HSE06 hybrid DFT predicts that a fluorine-for-oxygen substitution in MoO3-II (site 2e at 0.6 0.25 0.18) has a (+/0) donor level above the valence band of 2.37 eV, a (+/0) donor level below the conduction band of 1.18 eV, a (0/-) acceptor level above the valence band of 2.90 eV and a (0/-) acceptor level below the conduction band of 0.64 eV.
r2SCAN meta-GGA predicts that scandium zirconium tantalum nitride (Sc4Zr3TaN8) (space group R-3m, rhombohedral) has a formation energy per atom of -2.0 eV per atom.
r2SCAN meta-GGA gives the Ba-Au-In-Al compound BaAuIn2Al (space group I4mm, tetragonal) a width of the photon-energy range with hyperbolic dispersion of 0.00 eV and a ⟨ε_2^inter⟩ (800–2500 nm) of 26.
r2SCAN meta-GGA gives sodium ruthenium hydride (Na4RuH6) (space group R-3c, rhombohedral) (at 300 K) a phonon thermal conductivity for a grain size of 100 nm of 2.5 W/(m·K), a C_V per unit volume of 1.99 MJ/(m³ K) and a heat-capacity-weighted anharmonic phonon linewidth as a percentage of frequency of 3.2.
DFT (PBEsol) predicts that In3Ga2P2Sb3 (space group R3m, rhombohedral) (+1% uniaxial strain along [0001]) (remark: without LO-TO splitting) has a top zone-centre optical mode of 307 cm-1.
r2SCAN meta-GGA predicts that Sr2Au3Sn5 (space group Ibam) has a calculated band gap of 0.0 eV.
DFT (PBEsol) predicts that silver thallium titanium sulfide (Ag3TlTiS4) (space group P-43m, cubic) has an electron band mass of 1.03 m₀.
r2SCAN meta-GGA gives the Zr-Au-In compound Zr2AuIn (space group P4/mmm, tetragonal) a ρλ product along the least favorable axis of 22.3 ×10⁻¹⁶ Ω m².
HSE06 hybrid DFT predicts that CuFeO2 (space group I41/a) has a maximum on-site magnetic moment of 3.76 Bohr magnetons, a saturation magnetic polarisation J_s of 0.00 T and an E(lowest non-FM order) − E(FM) of -237 meV per magnetic atom. Measurements on CuFeO2 (delafossite, rhombohedral, R-3m) find a saturation moment per atom of 1.25 μB (powder, in a saturating field, 8 K, pulsed-field magnetization). Measurements on CuFeO2 (R-3m) find an ordered moment of 4.4 μB (for Fe, by neutron diffraction).
r2SCAN meta-GGA gives the (011) face of Sr-Ag compound SrAg2 (space group Imma, orthorhombic) (top layer Ag, then SrAg) a scalar surface stress ½ Tr f (positive if tensile) of 0.3 N/m.
r2SCAN meta-GGA predicts that the (112) face of AgCuCdSiS4 (space group I-4, tetragonal) (top layer S, then 2 S and, on the other side, top layer S, then AgCuCdSi) has an average surface energy of 0.54 J m-2 and a half the trace of the mean surface stress tensor (tensile positive) of 0.2 N/m.
r²SCAN+rVV10 predicts that strontium yttrium silver bromide (SrYAgBr6) (space group P-31c, trigonal) has a volume of 33 Å³ per atom.
r²SCAN+U+rVV10 gives manganese indium chloride (MnIn6Cl8) (space group R-3, rhombohedral) a ⟨μ_spin(Mn)⟩ including induced moments of 5 Bohr magnetons.
AMSET without the carriers' screening of phonons (r²SCAN's bands fitted to HSE06's, with spin-orbit coupling) predicts that wurtzite-derived ZnSiN2 has a ratio of POP to total scattering rate for electrons in the pristine crystal at T = 900 K of 95 %, a best-to-worst-axis S²σ ratio at 900 K from AMSET, at the electron concentration that maximizes the best-axis S²σ of 1.2, a (S²σ)_max along the best-performing axis (n-type, T = 900 K, AMSET) of 4.1 μW/(cm K²), an electrical conductivity at an electron concentration of 10¹⁹ cm⁻³ and 900 K (AMSET) of 33 S/cm and an AMSET-calculated mobility at 900 K for an electron concentration of 10¹⁹ cm⁻³ of 21 cm2/V·s.
r2SCAN meta-GGA predicts that SrCa4(PO4)3F (space group P63) has a mean on-site interatomic force constant (IFC) for Sr of 143 N/m, a mean on-site interatomic force constant (IFC) for Ca of 120 N/m, a mean on-site interatomic force constant (IFC) for P of 1033 N/m, a mean on-site interatomic force constant (IFC) for O of 327 N/m and a mean on-site interatomic force constant (IFC) for F of 72 N/m.
r²SCAN+rVV10 with HSE06 band edges predicts that the ZnSnAs2(110)/Y2Si2O7(010) heterointerface has a band offset VBM(film) − VBM(substrate) of 3.62 eV and a band offset CBM(film) − CBM(substrate) of -2.36 eV.
r2SCAN meta-GGA gives silver hafnium fluoride (Ag4HfF10) (space group I4/m, tetragonal) an average Bader volume of Ag of 16.4 Å3, an average Bader volume of Hf of 9.6 Å3 and an average Bader volume of F of 12.5 Å3.
r2SCAN meta-GGA gives a neutral Li vacancy in Rb2LiAlH6 (space group P-3m1) (60-atom cell) a calculated largest eigenvalue gap in the neighborhood of the Fermi level of 2.948 eV and a calculated gap between the highest occupied and lowest unoccupied levels of 0.000 eV.
r2SCAN meta-GGA predicts that Cs2H6TeO6Cl2 (space group P21/c, monoclinic) has a n(Te 5p) per atom summed over filled states of 1.4, a normalized first moment of the occupied Te 5p projected density of states about the VBM of -6.11 eV, a n(Cl 3p) per atom summed over filled states of 5.7, a normalized first moment of the occupied Cl 3p projected density of states about the VBM of -0.24 eV, a n(O 2p) per atom summed over filled states of 5.0 and a normalized first moment of the occupied O 2p projected density of states about the VBM of -2.89 eV.
r²SCAN+rVV10 gives a-Si0.5Al0.29Hf0.21O1.855 (remark: a learned potential made the glass) a density ρ of 3.99 g cm⁻³.
HSE06 hybrid DFT predicts that ordered Sr0.5Ca0.5Ga (space group Amm2, orthorhombic) has a DOS near E_F (about ±0.2 eV) of 0.390 states/eV per atom and a Fermi velocity averaged over the Fermi surface of 6.248 10⁵ m/s.
PET-OMat-S (machine-learned potential) predicts that the Ni-Au-Ag-In compound Ni2AuAgIn4 (space group P2/m, monoclinic) has a VRH shear modulus G of 21.52 GPa, a polycrystalline Young's modulus (Hill) of 58.53 GPa, a Poisson's ratio (Hill) of 0.360, an aggregate compressional wave velocity V_P of 3.325 km s⁻¹, a transverse elastic wave velocity in the polycrystal of 1.556 km s⁻¹ and a θ_D^el of 190.3 K.
revPBE gives BaEr2ZnO5 (space group Pnma) a formation energy per atom of -2.7 eV per atom.
r2SCAN meta-GGA gives NiAs-type NbS (space group P63/mmc, hexagonal) (-3% biaxial strain in the (10-10) plane) a DOS near E_F (about ±0.2 eV) of 0.591 states/eV per atom, a Fermi velocity averaged over the Fermi surface of 5.660 10⁵ m/s, an E(ε) − E(0) of 27.92 meV/atom and a mean biaxial stress (tension positive) of -9.966 GPa.